Reported measurements

composition	volume of the unit cell (measured) [Å³]
TaFeGe (Pnma, 12 atoms per cell, single crystal, single-crystal X-ray diffraction)	171.1
ZrBr3 (hexagonal, P63/mcm, Z = 2, X-ray powder diffraction)	249
C16H24Br4N2Zn (P1, Z = 1, 293 K, diffraction)	547.9
Pb5(PO4)3Cl (apatite, P63/m, 42 atoms per cell)	630.1
ZrFe2 (MgCu2 type (C15), Fd-3m, Z = 8)	348.9
TbO2 (CaF2 type (C1), Fm-3m, Z = 4)	141.4
Cs2MoS3O (Pnma, 28 atoms per cell, diffraction)	864.9
Na2FeO4 (Cmcm, 28 atoms per cell, powder, diffraction cell quoted from ICSD 50478)	379.9
CuHfSi2 (AsCuSiZr type, P4/nmm, Z = 2, X-ray diffraction)	125.2
B13N2 (R-3m, hexagonal axes, 45 atoms per cell, 298 K, X-ray powder diffraction)	316.2
SrCuTe2O6 (P4132, Z = 12, diffraction)	1940
LuNi2Al3 (HoNi2.6Ga2.4 type, P6/mmm, Z = 3)	282.8
ZnF2 (rutile, P42/mnm, 6 atoms per cell)	69.95
Li2GeO3 (Cmc21, 24 atoms per cell, diffraction)	255.7
HgAgF4 (KBrF4 type, I4/mcm, 24 atoms per cell)	333.2
CsPuP2S7 (P21/c, 44 atoms per cell, diffraction)	1144